Simulation summary

- FeV2S4 (C2/m): r²SCAN + SOC Fe orbital moment for magnetization along the b axis 0.058 Bohr magnetons, V orbital moment for magnetization along the b axis -0.022 Bohr magnetons
- Br₆CsI₂Pd (C2, No. 5): r²SCAN+rVV10 enthalpy of formation -0.53 eV/atom
- BeCdTe₂ (I-42d, No. 122), Sb_Te defect: the study of a defect (r²SCAN+rVV10, against HSE06's band edges, with one trapped carrier's self-interaction removed) defect formation energy at mid-gap under the most favorable growth conditions 0.21 eV
- CuHO₅SeTl (P2₁/m, No. 11): r²SCAN+U mean atomic volume 13.7 Å³ per atom [experiment: volume 13.69 Å³/atom (diffraction)]
- Ce₂N₆Na₃Np (C2/m, No. 12): r2SCAN enthalpy of formation -1.06 eV/atom
- MoSi2-type PdTi₂, Al_Ti defect, site fraction 1/18: r2SCAN unit-cell parameter a 3.082 Å, lattice constant c 10.01 Å, average of the 14 shortest interatomic distances from the doping site 2.927 Å, relative variation of the volume per atom -0.516 %
- half-Heusler HfIrSb, (331) surface plane, terminated by Hf over Ir, from the bulk band edges: HSE06 conduction band minimum below the vacuum level 2.22 eV
- PtRh₂S₄ (I4₁/amd, No. 141), Xeᵢ× defect, 28-atom supercell, referenced to the pure elements: r2SCAN E_f 7.67 eV
- MgTeTi (P3m1, No. 156): r²SCAN+rVV10 enthalpy of formation -0.65 eV/atom
- CoAgCu2 (P2/m): optB86b-vdW magnetization M 0.34 Bohr magnetons per atom
- BNb₂ (I4/mcm, No. 140): r2SCAN niobium 4d density of states at the Fermi energy per eV per niobium atom 0.71, boron 2p density of states at the Fermi energy per eV per boron atom 0.092
- Ba2YInTe5 (Cmc21), gap: HSE06, wavelength: 750, thickness: 500: r²SCAN with independent particles and HSE06's gap, at long wavelengths independent-particle refractive index in the long-wavelength limit 2.70, independent-particle birefringence Δn in the long-wavelength limit 0.120